Computed values

HSE06 gives monoclinic Fe2InBr8 in Cm a size of the largest magnetic moment inside any iron atomic sphere of 3.89 μ_B and a size of the largest magnetic moment inside any bromine atomic sphere of 0.20 μ_B.
HSE06 gives monoclinic GeSCl in Cm a calculated band gap of 2.4 eV.
HSE06+SOC predicts that orthorhombic CaMgSn in Pnma has an intrinsic Seebeck coefficient at 300 K of -34 uV/K, an intrinsic Seebeck coefficient at 600 K of -42 uV/K and an intrinsic Seebeck coefficient at 900 K of -44 uV/K.
PBEsol gives L12 AlCo3 (+3% biaxial strain in the (001) plane, other dimensions held) a magnetic moment of 1.0 μ_B/atom.
r2SCAN gives orthorhombic La2IrCuSn4 in Amm2 a N(EF) of 0.37 per eV per atom.
r²SCAN+rVV10 shifted to the HSE06 gap gives monoclinic InVTe3 in P21/m a calculated absorption onset relative to the band gap of 0.20 eV, a direct-transition absorption onset at α = 10 × 10⁴ cm⁻¹ of 1.36 eV, a coefficient of direct absorption for 589 nm light of 25 per μm and a maximum theoretical PV efficiency for a 0.5-micrometer-thick absorber (direct absorption only) of 20.7 %.
r²SCAN with HSE06 band edges predicts that an oxygen-on-selenium antisite in monoclinic Sr2Bi2O2Se3 in C2/m (site 4i at 0.37 0 0.29, in the growth that favours it most) (remark: further charges may be stable) has a formation energy in the +2 charge state with the Fermi level at the valence band maximum of 0.54 eV, a formation energy in the -1 charge state with the Fermi level at the valence band maximum of 2.06 eV and a formation energy in the -2 charge state with the Fermi level at the valence band maximum of 3.16 eV.
PET-OMAD-S (machine-learned potential) gives tetragonal Bi2O2Se (bismuth oxyselenide) in I4/mmm an atomic volume of 18 A^3/atom. When it is measured, the volume is 18.49 Å³/atom (diffraction).
DD-RSH-CAM predicts that a lithium-on-strontium substitution in orthorhombic ordered Ba0.75Sr0.25O in Cmmm (remark: further charges may be stable) has a trap level Et − Ev (+1/-1) of 1.41 eV and a trap depth Ec − Et (+1/-1) of 3.31 eV.
r2SCAN predicts that orthorhombic Cs2Ni3Se4 in Ibam has a magnetic moment of 0.0 μ_B/atom.
r2SCAN gives monoclinic Sc8CoZn2 in C2/m a shear modulus G of 34 GPa and an E of 87 GPa.
r²SCAN with HSE06 band edges predicts that hydrogen at an interstitial site in orthorhombic Ca3B2N4 in Pnnm (in the growth that favours it most) has a defect formation energy at mid-gap of 0.81 eV.
HSE12s predicts that trigonal MoVS2Se2 in P3m1 (at 1 GPa) has a calculated band gap of 0.0 eV.
r2SCAN gives orthorhombic Sc2Mg3Hf2 in Cmmm an enthalpy of formation of 0.0 eV/atom.
r²SCAN+rVV10 gives tetragonal InGaP2(001) [zincblende (100)] on orthorhombic SrSnO3(010), coincidence cell 3 a work of interfacial separation of 1.61 J m⁻², a d_min (film–substrate) of 1.84 Å and an interface dipole of -0.303 eV.
r²SCAN+rVV10 predicts that monoclinic Y4SiAsTe2 in P2/m has a plasma frequency ωp of 3.47 eV, a root-mean-square Fermi velocity of 6.81 ×10⁵ m/s, a ρ0 × λ of 28.3 ×10⁻¹⁶ Ω m², a ħω_p,min of 3.07 eV, a maximum Drude plasma frequency of 3.69 eV and a product of bulk resistivity and mean free path (ρ0λ) along the optimal axis of 26.0 ×10⁻¹⁶ Ω m².
r2SCAN predicts that Zr6Co16Ge7 in Fm-3m has an EFG Vzz (Zr) of 2.91 ×10²¹ V/m², an electric field gradient asymmetry η at the zirconium nucleus of 0.00, an absolute value of the nuclear quadrupole coupling constant of zirconium of 12.4 MHz and a highest pure quadrupole resonance frequency of zirconium of 3.71 MHz.
DD-r²SCANH gives monoclinic C5H8O3S2 in P21/c (at 2 GPa) a calculated band gap of 5.5 eV.
r2SCAN gives tetragonal Mg2HfFeRh4 in P4/mmm a shear modulus G of 87.0 GPa, an E of 223 GPa, a Poisson ratio of 0.28, a ρ of 9.71 g/cm3, a K of 171 GPa and an elastic anisotropy (universal index) of 0.02.
r2SCAN predicts that monoclinic PdAu4Zn in C2/m has a R at λ = 450 nm of 51 %, a R at λ = 550 nm of 59 %, a R at λ = 633 nm of 68 % and a R at λ = 650 nm of 69 %.
r2SCAN gives Nb14WIr in Cmmm an absorptive part of the interband relative permittivity at 0.5 eV of 104, an absorptive part of the interband relative permittivity at 0.75 eV of 45, an absorptive part of the interband relative permittivity at 1 eV of 34, an absorptive part of the interband relative permittivity at 1.25 eV of 34, an absorptive part of the interband relative permittivity at 1.5 eV of 29 and an absorptive part of the interband relative permittivity at 2 eV of 25.
r²SCAN with HSE06 band edges gives a magnesium-on-lutetium substitution in pyrochlore lutetium stannate a zero-phonon energy for electron capture at a centre of charge 0 of 3.62 eV, a lattice relaxation energy for electron capture by the 0 charge state of 1.05 eV, an average vibrational quantum for electron capture by a centre of charge 0 of 51 meV, a lower bound on the electron–phonon coupling strength (Huang–Rhys S) for electron capture at defect charge 0 of 20.6, a classical activation energy for non-radiative electron capture by a centre of charge 0 of 1.56 eV and an emission peak energy for radiative electron capture in charge state 0 of 2.56 eV.
r2SCAN predicts that tetragonal HfPd6Sb in P4/mmm has a plasma frequency ωp of 3.43 eV, a root-mean-square Fermi velocity of 3.88 ×10⁵ m/s, a ρ0 × λ of 18.1 ×10⁻¹⁶ Ω m², a ħω_p,min of 2.63 eV, a maximum Drude plasma frequency of 3.77 eV and a product of bulk resistivity and mean free path (ρ0λ) along the optimal axis of 15.4 ×10⁻¹⁶ Ω m².
r2SCAN predicts that CaIr2Al10 in Cmcm has a D(EF) with spin-orbit interaction of 0.15 per eV per atom and a spin-orbit-corrected cohesive energy E_coh of 4.48 eV/atom.
r²SCAN+rVV10 gives FrDyTe4 in P4/nbm an electron band mass of 0.60 m₀.
HSE06 gives rhombohedral MoB3 (molybdenum triboride) in R-3m (+1.6% biaxial strain in the (0001) plane) a lowest optical phonon frequency at Γ (imaginary shown as negative) of 257.3 cm⁻¹.
r2SCAN predicts that orthorhombic CaLa6In5 in Immm has a spectral extent of optical hyperbolicity of 0.00 eV and an average interband contribution to Im(ε) in the 800–2500 nm range of 39.
r²SCAN with HSE06 band edges gives a tantalum monovacancy in wolframite-type scandium orthotantalate (remark: further charges may be stable) a N_unpaired (q = 0) of 1, a N_unpaired (q = -1) of 0.00, a N_unpaired (q = -2) of 1 and a N_unpaired (q = -5) of 0.00.
r2SCAN gives monoclinic Cr2VS4 in C2/m an enthalpy of formation of -1.2 eV/atom.
HSE06 gives trigonal RbNaPb2As2 in P3m1 a calculated band gap of 0.5 eV.
r²SCAN+rVV10 predicts that monoclinic CsPbYO3 in P21/m has an electron m* (∥ a) of 0.83 m₀, an electron mass parallel to the b-axis of 0.97 m₀ and an electron effective mass perpendicular to the ab plane of 44 m₀.
PBEsol on HSE06 bands predicts that electron carriers in α-gallia in R-3c has a drift mobility μd at T = 300 K of 420 cm²/Vs, a weighted mobility μw at 300 K of 55 cm²/Vs, a diffusivity at 300 K of 11 cm²/s, a momentum scattering time (300 K) of 63 fs, an acoustic phonon contribution to resistivity (to the nearest 5%) of 5 and a transport effective mass at 300 K of 0.27 m₀.